DFT results

Crystal & Space group & System & Method & Remark & Calculated E$_{gap}$ [eV] & measured \\
\hline
tetragonal KBC$_{2}$N$_{4}$ & I$\bar{4}$2d & - & HSE06 & - & 5.72 & - \\
B3 aluminum phosphide & - & at 1.5 GPa & PBE & - & 1.56 & AlP (F-43m) at ambient pressure: band gap 2.49 eV \\
tetragonal Zn$_{3}$STe$_{2}$ & I$\bar{4}$m2 & - & HSE06@PBE & - & 1.97 & - \\
hexagonal NaLuTe$_{2}$ & P6$_{3}$/mmc & - & r²SCAN & - & 1.45 & - \\
KF & Fm-3m & - & LDA (VWN) & - & 5.95 & band gap 10.7 eV (rocksalt) \\
HfTa2TiO8 & Cmmm & - & PBE & - & 0.00 & - \\
ScAlN2 & P4/mmm & +2% biaxial strain in the (110) plane, other dimensions held & r2SCANh & - & 1.89 & - \\
RbMgP & P4/nmm & - & HSE06 & - & 2.28 & - \\
trigonal In$_{2}$PbGeO$_{4}$ & P$\bar{3}$m1 & at 4 GPa & PBE+D3 & - & 0.00 & - \\
cubic CsRbCa$_{2}$F$_{6}$ & Fm$\bar{3}$m & - & HSE06 & - & 9.03 & - \\
barium gold nitride Ba2AuN & No. 164 & - & r2SCAN+rVV10 & - & 0.53 & - \\
GaBAs2 & P-4m2 & - & HSE06@PBE & - & 0.98 & - \\
cubic ZrPtGe & F$\bar{4}$3m & -3% uniaxial strain parallel to [110] & GW (G0W0@PBE) & - & 1.27 & - \\
hexagonal RbSnAs & P6$_{3}$mc & - & GW (G0W0@PBE) & doubtful: the step to a band edge, which was taken from another method's bands, may not hold here & 0.42 & - \\
monoclinic LiLa$_{2}$AsO$_{6}$ & C2/m & - & HSE06 & - & 5.37 & - \\
rhombohedral Cd$_{2}$SeTe & R3m & - & PBE0@PBE & - & 1.60 & - \\
Gadox (gadolinium oxysulfide) & - & - & r²SCAN & - & 3.24 & optical gap 4.6 eV (roughly, at an unstated temperature) \\
B1 aluminum nitride(001) & - & 6.1 Å thick & HSE06@PBE & - & 4.35 & bulk AlN (wurtzite, P63mc): band gap 6.2 eV (300 K, direct) \\
monoclinic Au$_{2}$PdIn$_{3}$Sn$_{6}$ & Cm & +1.5% biaxial strain parallel to (100) & PBEsol & - & 0.00 & - \\
Cs2AgMnCl6 & I4/mmm & - & PBE & - & 0.43 & - \\
fluorite-type strontium fluoride & - & - & DD-r2SCANH with spin-orbit coupling & - & 12.38 & - \\
tetragonal La$_{2}$MgSb$_{4}$ & P$\bar{4}$m2 & - & HSE06 & - & 0.00 & - \\
double perovskite cesium sodium lanthanum chloride & - & - & HSE06 & - & 6.52 & - \\
hexagonal MoNiAs$_{2}$ & P6$_{3}$/mmc & - & r²SCAN & - & 0.00 & - \\
TaH3As2O9 & Cc & - & r²SCAN & - & 4.51 & - \\
orthorhombic TlPb$_{2}$SbTe$_{4}$ & Cmmm & - & HSE06 & - & 0.50 & - \\
tetragonal B$_{2}$NP & P$\bar{4}$m2 & -0.5% uniaxial strain parallel to [001] & GW (G0W0@PBEsol) & - & 1.30 & - \\
Be2B2O3 & I41/amd & - & r²SCAN & - & 0.00 & - \\
InGaN2 & R3m & +3.6% uniaxial strain along [0001], other dimensions held & LDA & doubtful: so small a gap may close between the k-points & 0.02 & In0.5Ga0.5N (alloy, wurtzite, P63mc): band gap 1.75 eV (film, 295 K, optical absorption) \\
rhombohedral SrSn$_{2}$As$_{2}$ & R$\bar{3}$m & - & HSE06 with spin-orbit coupling & - & 0.00 & - \\
orthorhombic Zr$_{2}$BN & Cmcm & - & r2SCAN+rVV10 & - & 0.00 & - \\
rhombohedral GaAlO$_{3}$ & R3m & - & HSE06@PBE & - & 3.63 & GaAlO3 (alloy, R-3c): band gap 6.45 eV (film, XPS energy-loss onset) \\